Simulation summary

When Ba4OCl6 [P63mc] is calculated with r2SCAN and r2SCAN+rVV10, the high-frequency dielectric constant is 3.00, the ionic dielectric constant ε_ion is 4.65, the real part of the refractive index is 1.73, the birefringence is 0.005, the electronic zero-frequency reflectivity R(0) is 0.072 and the electronic polarisability is 30.8 Å³ per formula unit.

We ran r2SCAN meta-GGA on SmN [#225] (remark: has imaginary modes) and found that its high-frequency dielectric constant is 15.6, its real part of the refractive index is 3.95, its birefringence is 0.000, its electronic zero-frequency reflectivity R(0) is 0.355, its electronic polarisability is 6.39 Å³ per formula unit and its highest infrared-active longitudinal optical mode frequency is 441 cm⁻¹.

When orthorhombic LaScO3 [#62] is calculated with HSE06 hybrid DFT, the high-frequency dielectric constant is 4.30, the real part of the refractive index is 2.07, the birefringence is 0.038, the electronic zero-frequency reflectivity R(0) is 0.122 and the electronic polarisability is 8.33 Å³ per formula unit. Experimentally, LaScO3 (Pnma) has a refractive index of 2.15 (film, ellipsometry at 400 nm).

We ran HSE06 hybrid DFT on Ruddlesden-Popper Ba2ZrO4 [#139] and found that its high-frequency dielectric constant is 3.94, its real part of the refractive index is 1.98, its birefringence is 0.027, its electronic zero-frequency reflectivity R(0) is 0.109 and its electronic polarisability is 14.0 Å³ per formula unit.